Simulation summary

compound  space group  system  method  average volume per atom [A^3/atom]  measured
W  -  +1% equibiaxial strain in (111)  EAM (force field)  16  unstrained W (Im-3m): volume = 15.85 Å³/atom (diffraction)
KLaTi2O6  Fm-3m, No. 225  -  DFT-PBEsol  12  -
zinc-blende AlP  -  pressure: 1 GPa  DFT (LDA)  20  -
Y2CoRuO6  P21/c  -  r2SCAN+U  11  -
CaVP2Se6  P-31c, No. 163  -  r2SCAN+rVV10  25  -
YScIn  P3m1, No. 156  4/4 SL  SevenNet-0 (machine-learned potential)  26  -
HgF2  Fm-3m  at 1.5 GPa  DFT-r2SCAN  14  HgF2 (Fm-3m) at ambient pressure: volume = 14.17 Å³/atom (diffraction)
Ni(SCN)2  C2/m, No. 12  -  r2SCAN+rVV10  16  volume = 15.96 Å³/atom (2 K, diffraction)
La2PTe  P4/mmm, No. 123  -  optB88-vdW  31  -
YMn3Co3P4  P-6m2, No. 187  -  DFT-PBE  12  -
TaCoCuAl4  P4/mmm, No. 123  -  DFT-r2SCAN  15  -
alpha-LiAlO2  R-3m  -0.8% biaxial strain in the (11-20) plane  rigid-ion Morse (force field)  8  unstrained LiAlO2 (P41212): volume = 10.52 Å³/atom (diffraction)
Ba3Mn9Sb2As6  Imm2  -  r2SCAN+rVV10  23  -
Na2IrO4  C2/c, No. 15  -  r2SCAN+rVV10  13  -
TlLuSe2  P63/mmc, No. 194  -  r2SCAN+rVV10  28  -
HfMnAs2  P63mc, No. 186  -  DFT-r2SCAN  19  -
TlBr  Cmcm  -  rev-vdW-DF2  34  TlBr (Pm-3m): volume = 31.52 Å³/atom (diffraction)
Tl2PtBr4  P4/mmm, No. 123  -  rev-vdW-DF2  34  -
Li4BaTe3  R-3m, No. 166  -  DFT-r2SCAN  28  -
ordered Ge0.5Si0.5C  R3m, No. 160  +2% equibiaxial strain in (0001)  optB88-vdW  12  -
SrZrN2  R-3m  -  DFT-r2SCAN  15  -
antifluorite Na2Te  -  -  DFT-r2SCAN  32  volume = 32.60 Å³/atom (diffraction)
InGaBAs3  Imm2  -  PET-OMat-S (machine-learned potential)  22  -
Be5Sb2Br4  P31m, No. 157  -  r2SCAN+rVV10  23  -